| Compound | Space group | System | experiment | Method | Remark | Result |
|---|---|---|---|---|---|---|
| tetragonal Lu2Ru | I4/mmm | - | - | DFT (PBEsol) | - | cell volume per atom 22 Å³/atom |
| cubic Ga16Rh7V6 | Fm-3m | - | - | DFT (PBE) | - | formation energy from the elements -0.4 eV per atom |
| cubic SiZr3 | Pm-3m | - | SiZr3 (P42/n): formation enthalpy -52 kcal/mol (single crystal, 298.15 K) | DFT (PBE) | doubtful: it includes the strain energy of another functional's geometry | formation energy from the elements -0.4 eV per atom |
| K2Te | Fm-3m | - | density 2.51 g/cm³ (fluorite, X-ray), a = 8.15 Å (fluorite, X-ray diffraction) | r2SCAN meta-GGA | - | crystallographic density Dx 2.492 g cm⁻³; mean NN distance 3.545 angstrom; lattice parameter a 8.186 angstrom; average Te-site bond length (8 nearest neighbors) 3.545 angstrom |
| alpha-TiNBr | Pmmn | sheet, 1 layer | - | PBE+D3(BJ) | - | cleaving energy 0.3 J m⁻² |
| monoclinic FeMnNa2O4 | P2/m | - | - | r2SCAN+U | - | net magnetic moment μ 0.0 Bohr magnetons per atom |
| monoclinic Bi9K7O24 | Pm | - | - | r2SCAN meta-GGA | - | crystallographic density Dx 7.10 g cm⁻³; E_compound − E_competing phases 30 meV atom⁻¹; cohesive energy 3.63 eV per atom; total DOS at the Fermi energy 0.06 per eV per atom |
| cubic Ge3Ir2Zn | Pn-3m | - | - | r2SCAN meta-GGA | - | net magnetic moment μ 0.0 Bohr magnetons per atom |
| tetragonal Ba3Cs4Mg10P10 | I4/mmm | - | - | r2SCAN meta-GGA | - | calculated minimum direct band gap 1.55 eV |
| Cs2LaIO6 | Fm-3m | gap: HSE06, wavelength: 589, thickness: 500 | - | r2SCAN+rVV10 with independent particles and HSE06's gap, at 589 nm | - | n at 589 nm (for ħω < direct Eg) 1.97; birefringence at 589 nm (if below the direct band gap) 0.000 |
| rhombohedral nickel monoaluminide | R-3m | - | NiAl (Pm-3m): shear modulus 71.5 GPa (polycrystal, 295 K); NiAl (B2, Pm-3m): Young's modulus 206 GPa | DFT (PBEsol) | - | density of states within about 0.2 eV of the Fermi energy 0.704 states/eV per atom; Hill-averaged shear modulus GH 55.00 GPa; VRH Young's modulus 145.6 GPa; elastic constant C11 193.4 GPa; elastic constant C12 110.6 GPa; elastic constant C13 86.45 GPa |
| hexagonal Ag2CuIn | P-6m2 | - | - | r2SCAN meta-GGA | - | in-plane ρλ product 11.07 10⁻¹⁶ Ω m²; product of resistivity and electron mean free path along the c direction 9.811 10⁻¹⁶ Ω m² |